Experimental results

As measured, C2H3N5 (P212121, Z = 8, 291 K, diffraction) is found to have a volume of the unit cell of 870 Å³.
Pt (Fm-3m, 4 atoms per cell, diffraction) was studied experimentally, and its volume of the unit cell equals 60 Å³.
As measured, U(SiPt)2 (P4/nmm, 10 atoms per cell, 295 K, laboratory X-ray powder diffraction) is found to have a volume of the unit cell of 171 Å³.
Mn3BO5 (Pbam, Z = 4, diffraction) was studied experimentally, and its volume of the unit cell equals 351 Å³.
As measured, K2Se (CaF2 type, Fm-3m, Z = 4) is found to have a volume of the unit cell of 456 Å³.
YSF (hexagonal β, P63/mmc, Z = 4, powder, X-ray diffraction) was studied experimentally, and its volume of the unit cell equals 234 Å³.
CsCaF3 (perovskite, Pm-3m, Z = 1) was studied experimentally, and its volume of the unit cell equals 92 Å³.
As measured, HgCN5H2Cl (P21/c, 40 atoms per cell, 296 K, diffraction) is found to have a volume of the unit cell of 491 Å³.
CsClO3 (R3m, hexagonal axes, 15 atoms per cell, 298 K, diffraction) was studied experimentally, and its volume of the unit cell equals 295 Å³.